First-principles data

* SrPd2As2 in I4/mmm: DFT (PBEsol) C33 141.4 GPa, C44 43.88 GPa, VRH Poisson's ratio 0.321, aggregate compressional wave velocity VP 4.299 km s⁻¹, transverse elastic wave velocity in the polycrystal 2.208 km s⁻¹, ΘD (elastic) 273.9 K [lab value: Debye temperature 298 K (ThCr2Si2-type, collapsed tetragonal, single crystal, calorimetric, low-temperature heat capacity)]
* Ti2WAl5 in P4/mmm: r2SCAN meta-GGA C33 222.3 GPa, C44 103.9 GPa, VRH Poisson's ratio 0.263
* chalcopyrite AgAlTe2: DFT (PBEsol) C33 62.65 GPa, C44 23.78 GPa, highest Γ-point phonon frequency of the simulation cell 311.9 cm⁻¹, VRH Poisson's ratio 0.343, aggregate compressional wave velocity VP 3.686 km s⁻¹, transverse elastic wave velocity in the polycrystal 1.802 km s⁻¹
* MoSiAs in P4/nmm: DFT (PBEsol) C33 309.4 GPa, C44 94.64 GPa, ħω_p (directional average) 4.211 eV, Drude plasma frequency for light polarized in the basal plane 4.240 eV, Drude plasma energy ħω_p along the c axis 4.152 eV, direction-averaged resistivity scaling figure of merit (ρ0λ) 12.33 10⁻¹⁶ Ω m²
* YNi2Si2 in I4/mmm: DFT (PBEsol) C33 241.9 GPa, C44 89.72 GPa, VRH Poisson's ratio 0.279, aggregate compressional wave velocity VP 6.478 km s⁻¹, transverse elastic wave velocity in the polycrystal 3.586 km s⁻¹, ΘD (elastic) 487.1 K
* ordered In0.5Al0.5P0.5As0.5 in P3m1, biaxially strained by +0.75% in the (0001) plane: DFT (PBEsol) C33 136.4 GPa, C44 28.02 GPa, energy difference ΔE with respect to the unstrained lattice 1.181 meV per atom, half-trace of the in-plane stress tensor (compression negative) 1.100 GPa, VRH Poisson's ratio 0.280, aggregate compressional wave velocity VP 5.140 km s⁻¹
* HfAl2 in P6/mmm: DFT (PBEsol) C33 202.6 GPa, C44 85.96 GPa, VRH Poisson's ratio 0.263, aggregate compressional wave velocity VP 5.233 km s⁻¹, transverse elastic wave velocity in the polycrystal 2.966 km s⁻¹, ΘD (elastic) 379.8 K
* GaN, biaxially strained by -2% in the (0001) plane: DFT (PBEsol) C33 427.1 GPa, C44 87.36 GPa, energy difference ΔE with respect to the unstrained lattice 13.90 meV per atom, VRH Poisson's ratio 0.285, aggregate compressional wave velocity VP 7.547 km s⁻¹, transverse elastic wave velocity in the polycrystal 4.137 km s⁻¹ [lab value: unstrained GaN (P63mc): C44 105 GPa (298 K), Poisson's ratio 0.18 (single crystal, 298 K), longitudinal speed of sound 7.8 km/s (from the single-crystal elastic constants), transverse speed of sound 4.44 km/s (from the single-crystal elastic constants); unstrained GaN (wurtzite, P63mc): C33 390 GPa (298 K)]
* low quartz (SiO2): DFT (PBEsol) C33 93.27 GPa, C44 53.51 GPa, aggregate compressional wave velocity VP 5.706 km s⁻¹, transverse elastic wave velocity in the polycrystal 3.899 km s⁻¹, ΘD (elastic) 540.5 K [lab value: C33 107.2 GPa (alpha quartz, single crystal), C44 57.9 GPa (quartz, trigonal, single crystal), longitudinal speed of sound 6.06 km/s (quartz, average for zero-porosity isotropic aggregate), transverse speed of sound 3.94 km/s (α-quartz), Debye temperature 586 K (quartz, single crystal)]
* delafossite CuScO2 in R-3m: DFT-LDA C33 432.4 GPa, C44 18.28 GPa, VRH Poisson's ratio 0.366, aggregate compressional wave velocity VP 6.863 km s⁻¹, transverse elastic wave velocity in the polycrystal 3.158 km s⁻¹, ΘD (elastic) 461.1 K
* LaNi2Si2 in I4/mmm: DFT (PBEsol) C33 183.9 GPa, C44 71.29 GPa, VRH Poisson's ratio 0.295, aggregate compressional wave velocity VP 5.748 km s⁻¹, transverse elastic wave velocity in the polycrystal 3.101 km s⁻¹, ΘD (elastic) 410.0 K
* AlH3 in R-3c, at 6 GPa: DFT (PBEsol) C33 158.7 GPa, C44 71.46 GPa, VRH Poisson's ratio 0.151, aggregate compressional wave velocity VP 9.108 km s⁻¹, transverse elastic wave velocity in the polycrystal 5.839 km s⁻¹, ΘD (elastic) 993.5 K